Simulation summary

Task: estimate the r²SCAN result for Nb4Co2N in Fd-3m.
Answer: energy above the hull (EAH) 0.0 meV atom⁻¹, cohesion energy 6.24 eV/atom, D(E_F) 0.57 per eV per atom, band-structure Sommerfeld coefficient γ_band 9.45 mJ/(mol K²) and crystallographic density D_x 8.57 g cm⁻³

Q: What does r²SCAN give for PtCoVTa in No. 47?
A: The energy above the hull (EAH) is 67 meV atom⁻¹, the cohesion energy is 6.13 eV/atom, the D(E_F) is 0.54 per eV per atom, the band-structure Sommerfeld coefficient γ_band is 5.12 mJ/(mol K²), the crystallographic density D_x is 14.22 g cm⁻³ and the ΔH_f (incl. SOC) is -0.382 eV/atom.

Q: What does r²SCAN give for Y3Au7Al4 in C2/m?
A: The energy above the hull (EAH) is 48 meV atom⁻¹, the cohesion energy is 4.36 eV/atom, the D(E_F) is 0.43 per eV per atom, the band-structure Sommerfeld coefficient γ_band is 14.3 mJ/(mol K²), the crystallographic density D_x is 10.72 g cm⁻³ and the ΔH_f (incl. SOC) is -0.770 eV/atom.

Q: What does r2SCAN+rVV10 give for 1T-NiTe2 in P-3m1?
A: The energy above the hull (EAH) is 0.0 meV atom⁻¹, the cohesion energy is 3.55 eV/atom, the D(E_F) is 0.52 per eV per atom, the band-structure Sommerfeld coefficient γ_band is 3.66 mJ/(mol K²), the crystallographic density D_x is 7.68 g cm⁻³ and the ΔH_f (incl. SOC) is -0.243 eV/atom.
Experimentally, NiTe2 (P-3m1) has a Sommerfeld coefficient of 4.59 mJ/(mol K²) (from the low-temperature heat capacity, on a single crystal), a density of 7.575 g/cm³ (melonite, X-ray density) and a formation enthalpy of -21 kcal/mol (298 K).

Q: What does r2SCAN+rVV10 give for Bi3OTe3 in No. 176?
A: The energy above the hull (EAH) is 133 meV atom⁻¹, the cohesion energy is 2.96 eV/atom, the D(E_F) is 0.17 per eV per atom, the band-structure Sommerfeld coefficient γ_band is 2.80 mJ/(mol K²), the crystallographic density D_x is 7.51 g cm⁻³ and the ΔH_f (incl. SOC) is -0.321 eV/atom.

Task: estimate the r²SCAN result for Ir3V in No. 194.
Answer: energy above the hull (EAH) 0.0 meV atom⁻¹, cohesion energy 7.07 eV/atom, D(E_F) 0.35 per eV per atom, band-structure Sommerfeld coefficient γ_band 3.32 mJ/(mol K²), crystallographic density D_x 18.91 g cm⁻³ and ΔH_f (incl. SOC) -0.551 eV/atom

Task: estimate the r²SCAN result for Ga2Au2MgBa in No. 164.
Answer: energy above the hull (EAH) 0.0 meV atom⁻¹, cohesion energy 3.35 eV/atom, D(E_F) 0.37 per eV per atom, band-structure Sommerfeld coefficient γ_band 5.28 mJ/(mol K²), crystallographic density D_x 8.40 g cm⁻³ and ΔH_f (incl. SOC) -0.654 eV/atom

Task: estimate the r²SCAN result for Ni3HfP2 in No. 12.
Answer: energy above the hull (EAH) 27 meV atom⁻¹, cohesion energy 5.37 eV/atom, D(E_F) 0.45 per eV per atom, band-structure Sommerfeld coefficient γ_band 6.36 mJ/(mol K²), crystallographic density D_x 9.31 g cm⁻³ and ΔH_f (incl. SOC) -0.848 eV/atom

Q: What does r²SCAN give for AlFe3Sc2 in No. 166?
A: The energy above the hull (EAH) is 14 meV atom⁻¹, the cohesion energy is 4.53 eV/atom, the D(E_F) is 0.61 per eV per atom, the band-structure Sommerfeld coefficient γ_band is 8.64 mJ/(mol K²) and the crystallographic density D_x is 5.14 g cm⁻³.

Q: What does r²SCAN give for RhWP2 in No. 194?
A: The energy above the hull (EAH) is 58 meV atom⁻¹, the cohesion energy is 5.60 eV/atom, the D(E_F) is 0.44 per eV per atom, the band-structure Sommerfeld coefficient γ_band is 4.16 mJ/(mol K²), the crystallographic density D_x is 10 g cm⁻³ and the ΔH_f (incl. SOC) is -0.531 eV/atom.

Task: estimate the r²SCAN result for D022 Pd3Ta.
Answer: energy above the hull (EAH) 0.0 meV atom⁻¹, cohesion energy 5.55 eV/atom, D(E_F) 0.33 per eV per atom, band-structure Sommerfeld coefficient γ_band 3.12 mJ/(mol K²), crystallographic density D_x 13.68 g cm⁻³ and ΔH_f (incl. SOC) -0.483 eV/atom
Experiment gives Pd3Ta (I4/mmm) a formation enthalpy of -144.4 kJ/mol (direct synthesis calorimetry at 1473 K).

Q: What does r²SCAN give for Zn11PdSr in No. 12?
A: The energy above the hull (EAH) is 68 meV atom⁻¹, the cohesion energy is 1.92 eV/atom, the D(E_F) is 0.36 per eV per atom, the band-structure Sommerfeld coefficient γ_band is 11.2 mJ/(mol K²) and the crystallographic density D_x is 7.30 g cm⁻³.

Task: estimate the r²SCAN result for V10Ge7 in P-31m.
Answer: energy above the hull (EAH) 27 meV atom⁻¹, cohesion energy 4.72 eV/atom, D(E_F) 0.60 per eV per atom, band-structure Sommerfeld coefficient γ_band 24.0 mJ/(mol K²) and crystallographic density D_x 7.06 g cm⁻³

Task: estimate the r²SCAN result for Co2La3Si2N3 in No. 139.
Answer: energy above the hull (EAH) 0.0 meV atom⁻¹, cohesion energy 5.70 eV/atom, D(E_F) 0.35 per eV per atom, band-structure Sommerfeld coefficient γ_band 8.2 mJ/(mol K²) and crystallographic density D_x 6.65 g cm⁻³

Task: estimate the r²SCAN result for AuSb2As in No. 25.
Answer: energy above the hull (EAH) 40 meV atom⁻¹, cohesion energy 2.85 eV/atom, D(E_F) 0.31 per eV per atom, band-structure Sommerfeld coefficient γ_band 2.96 mJ/(mol K²), crystallographic density D_x 8.92 g cm⁻³ and ΔH_f (incl. SOC) -0.005 eV/atom

Q: What does r²SCAN give for Ir2TaScLa in No. 119?
A: The energy above the hull (EAH) is 62 meV atom⁻¹, the cohesion energy is 6.81 eV/atom, the D(E_F) is 0.71 per eV per atom, the band-structure Sommerfeld coefficient γ_band is 8.30 mJ/(mol K²), the crystallographic density D_x is 11.6 g cm⁻³ and the ΔH_f (incl. SOC) is -0.780 eV/atom.